Calculated properties

| Compound | Space group | Case | Theory | Average volume per atom [Å³ per atom] | measured |
|---|---|---|---|---|---|
| hexagonal titanium selenide (TiSe) | P-6m2 | - | PBEsol | 16.5 | TiSe (P63/mmc): volume 17.06 Å³/atom (diffraction) |
| tetragonal intermetallic Mg2LaZn2 | I4/mmm | -3% biaxial strain in the (110) plane | r2SCAN | 22.1 | - |
| tetragonal titanium vanadium carbide (Ti4VC4) | I4/m | - | HSE06 | 10.8 | - |
| W2Te3Se | Cm | - | r²SCAN+rVV10 | 24.5 | - |